When zinc silicate-II is calculated with r²SCAN, the wavenumber shift per unit pressure of the highest-lying mode is 6.0 cm-1/GPa, the Grueneisen coefficient of the highest-lying vibrational mode is 0.96, the minimum mode Grüneisen parameter γ$_{min}$ (ω ≥ 50 cm-1) is -2.5 and the bulk modulus is 150 GPa.

We ran r2SCAN+rVV10 on HgP$_{2}$ (R3m) and found that its wavenumber shift per unit pressure of the highest-lying mode is 4.0 cm-1/GPa, its Grueneisen coefficient of the highest-lying vibrational mode is 0.21, its minimum mode Grüneisen parameter γ$_{min}$ (ω ≥ 50 cm-1) is 0.21 and its bulk modulus is 28 GPa.

In experiments on CuInS2 (I-42d), the bulk modulus is 75 GPa. We ran r²SCAN on CuAu-ordered copper indium sulfide and found that its wavenumber shift per unit pressure of the highest-lying mode is 6.2 cm-1/GPa, its Grueneisen coefficient of the highest-lying vibrational mode is 1.50, its minimum mode Grüneisen parameter γ$_{min}$ (ω ≥ 50 cm-1) is -1.2 and its bulk modulus is 74 GPa.

We ran r²SCAN on Zr$_{3}$Fe$_{2}$Si$_{3}$ (Cmcm) and found that its wavenumber shift per unit pressure of the highest-lying mode is 4.3 cm-1/GPa, its Grueneisen coefficient of the highest-lying vibrational mode is 1.54, its minimum mode Grüneisen parameter γ$_{min}$ (ω ≥ 50 cm-1) is 0.8 and its bulk modulus is 146 GPa.